Formula, Space group, Case, Functional, Remark, Result, expt.
ScPd₂Ag, P4/mmm, -, hybrid DFT (HSE06), -, lowest optical-branch frequency at the BZ center (negative for an imaginary mode) 126.2 1/cm, -
KBi(NO3)Cl3, P21/c, -, hybrid DFT (HSE06), -, calculated direct band gap 4.79 eV; calculated E_gap with SO coupling 3.99 eV; calculated min. direct gap (incl. SOC) 3.99 eV, -
BiMgF₆, R3̄, -, DFT (r2SCAN), the magnetic order is undecided, max. atomic moment 0.15 Bohr magnetons; saturation magnetisation μ_0M_s 0.10 T, -
monoclinic HfO2, P21/c, S on O's site next to Ta on Hf's site, hybrid DFT (HSE06), some electrons of S_O–Ta_Hf(-2) may be the host's own; a level of S_O–Ta_Hf may be missing, E_bind for S_O⁻¹ + Ta_Hf⁻¹ → (S_O-Ta_Hf)⁻² (positive means attraction) 0.63 eV, -
MgTa₂C, P6₃/mmc, -, DFT-PBEsol, -, elastic modulus C33 235.1 GPa; elastic modulus C44 91.01 GPa; Poisson's ratio (Voigt–Reuss–Hill average) 0.247; polycrystalline longitudinal sound velocity 5.046 km/s; polycrystalline transverse sound velocity 2.925 km/s; Debye temperature ΘD from the average sound velocity 388.2 K, -
YPSe₃S, P1̄, calculated at 600 K, r²SCAN+rVV10, -, cubic-to-harmonic force ratio in percent at classical thermal displacements 24; four-phonon percentage of the total scattering rate of heat-carrying phonons 13; Wigner coherence term as a percentage of total κL 13, -
Cs4MgCl6, R-3c, -, r²SCAN+rVV10 shifted to the HSE06 gap, -, long-wavelength index of refraction 1.63; ion-clamped dielectric constant 2.65; RI at 589 nm 1.65; long-wavelength refractive-index anisotropy 0.010; Δn(589 nm) 0.010; Abbe number Vd 50, -
Rh₈GeSb₂, Immm, -, DFT (r2SCAN), -, EFG Vzz (Ge) 3.83 ×10²¹ V/m²; EFG asymmetry parameter η at the Ge site 0.79; abs(CQ) for Ge 18.1 MHz; highest Ge NQR frequency 2.86 MHz; EFG Vzz (Sb) -10.3 ×10²¹ V/m²; EFG asymmetry parameter η at the Sb site 0.68, -
LaPdF6, P-1, -, DFT (r2SCAN), -, formation energy -2.92 eV atom⁻¹, -
WMo2Ru2, Fmm2, -, DFT (r2SCAN), -, "near-Fermi-level density of states (DOS, window half-width ≈ 0.4 eV) 0.867 states/eV per atom; ω_max(Γ) of the simulation cell 260.5 1/cm", -
Pt₃Sb, Cmmm, -, DFT (r2SCAN), -, Pt 5d PDOS at EF (states/eV/Pt atom) 0.60; Sb 5s PDOS at EF (states/eV/Sb atom) 0.060; Sb 5p PDOS at EF (states/eV/Sb atom) 0.38, -
SrPtAs2, P2/m, -, DFT (r2SCAN), -, ρλ figure of merit along the worst transport axis 108 ×10⁻¹⁶ Ω m², -
HgCdTe₂(001) [zincblende (100)] covered by LiF(100), -, -, r²SCAN+rVV10, -, work of separation 0.214 J m-2; shortest nearest-neighbor distance across the interface 2.86 Å; interfacial dipole -0.694 eV, -
BaSrGeS₄, P2₁/m, -, DFT (r2SCAN), -, cell volume per atom 26.8 Å^3/atom, -
Ba₂BiInSe₅, Cmc2₁, "substitutional fluorine impurity at the selenium site (F_Se), 4a (0, 0.5, 0.91)", hybrid DFT (HSE06), -, charge-state transition level (+1/-1) referenced to the VBM 1.60 eV; charge-state transition level (+1/-1) under the CBM 0.18 eV, -
Cu₁₂Sb₄S₁₃, I4̄3m, -, BEEF-vdW, -, formation energy -0.24 eV atom⁻¹, "formation enthalpy = -929 kJ/mol (at 298 K, by electromotive force measurements)"
cubic BaFeO₃, -, biaxially strained by -1.2% in the (111) plane, DFT (r2SCAN), -, lowest optical-branch frequency at the BZ center (negative for an imaginary mode) 116.2 1/cm, -
Sr₂Ag₂SeTeF₂, Cm, -, hybrid DFT (HSE06), -, calculated energy gap 2.03 eV, -
Nb₃Ir/3C-SiC(001) Schottky contact, -, -, r²SCAN with HSE06 band edges, this method failed its lab check, barrier height ΦBn 0.72 eV; barrier height ΦBp 1.50 eV, -
PaZrN₃, C2/m, -, DFT (r2SCAN), -, E_hull 34 meV per atom; cohesive energy 7.12 eV atom⁻¹; ρ_calc 9.20 g/cm³; DFT+SOC formation energy -1.850 eV atom⁻¹, -
K₂PtAs₂, Cmcm, -, r²SCAN + SOC, "The undoped crystal's own electrons and holes change the coefficient by 10 μV/K or more up to 10¹⁸ per cm³ at 300 K, up to 10²⁰ at 600 K and up to 10²⁰ at 900 K, and the second set's often at heavier doping and lower temperature too. Those values hang on the gap, and on giving electrons and holes the same relaxation time. r2SCAN usually makes a gap too narrow. HSE06 gives these bands a gap of 0.86 eV", intrinsic Seebeck coefficient along the a axis at 300 K -770 μV K⁻¹; intrinsic Seebeck coefficient along the a axis at 600 K -486 μV K⁻¹; intrinsic Seebeck coefficient along the a axis at 900 K -386 μV K⁻¹; intrinsic Sbb(300 K) -14 μV K⁻¹; intrinsic Sbb(600 K) -30 μV K⁻¹; intrinsic Sbb(900 K) -67 μV K⁻¹, -
Nb₄MoSb₄, I4/m, -, DFT (r2SCAN), -, elastic constant C11 164 GPa; elastic constant C12 89.1 GPa; elastic constant C13 57.0 GPa; elastic constant C33 122 GPa; elastic constant C44 74.2 GPa; elastic constant C66 79.8 GPa, -
Mo4B, Pmmn, -, DFT (r2SCAN), -, ρ_calc 9.71 g/cm³; E_compound − E_competing phases 8 meV per atom; cohesive energy 5.94 eV atom⁻¹; density of states at the Fermi energy 0.49 per eV per atom, -
Ca₂AuGe₂Si, Fmmm, -, DFT (r2SCAN), -, ⟨V_Bader⟩(Ca) 14.4 Å^3; ⟨V_Bader⟩(Au) 30.0 Å^3; ⟨V_Bader⟩(Ge) 25.7 Å^3; ⟨V_Bader⟩(Si) 22.5 Å^3, -
Cs₇SbH₂Br₂, Imm2, -, r²SCAN+rVV10, -, E_hull 73 meV per atom; cohesive energy 2.23 eV atom⁻¹; ρ_calc 3.61 g/cm³; DFT+SOC formation energy -0.906 eV atom⁻¹, -
perovskite KMgF₃, -, hydrogen in an interstitial position (Hᵢ), r²SCAN with HSE06 band edges, -, "zero-phonon line for hole capture in charge state 0 6.46 eV; dFC (hole capture, initial charge state 0) 5.00 eV; average phonon energy for hole capture in charge state 0 24 meV; Huang–Rhys factor (lower bound) for hole capture in the 0 charge state 207.2; classical hole capture barrier from the configuration coordinate diagram (initial charge 0) 0.11 eV; luminescence peak if a centre of charge 0 captures a hole radiatively 1.46 eV", -
Sc7Pt2Te2, Imm2, -, DFT (r2SCAN), -, spin contribution to the total magnetic moment with SOC 0.56 μB per formula unit, -
ordered SnSe₀.₅S₁.₅, Pmn2₁, -, r²SCAN+rVV10, -, EFG Vzz (Se) -5.48 ×10²¹ V/m²; EFG asymmetry parameter η at the Se site 0.45, -
Fe₃Zn, R3̄m, FM state, DFT-PBEsol, -, "near-Fermi-level density of states (DOS, window half-width ≈ 0.4 eV) 1.202 states/eV per atom; spin polarisation of the electronic states near the Fermi level 10.45 %; maximum local spin moment 1.625 Bohr magnetons", -
RbPtO2, Cmcm, -, r²SCAN shifted to the HSE06 gap, -, "absorption threshold for vertical transitions at α = 10 μm⁻¹ 1.67 eV; ideal solar cell efficiency η (thickness L = 0.5 μm, direct absorption) 29.3 %", -
MgCN2, R-3m, +1% biaxial strain in the (11-20) plane, DFT-PBEsol, -, cell volume per atom 11.0 Å^3/atom, -
MgInF₅, C2/c, -, DFT (r2SCAN), -, frequency of the most intense IR-active phonon 586 1/cm; absolute infrared intensity of the most intense band 376 km/mol; total IR intensity 1757 km/mol; highest polar LO phonon frequency 680 1/cm, -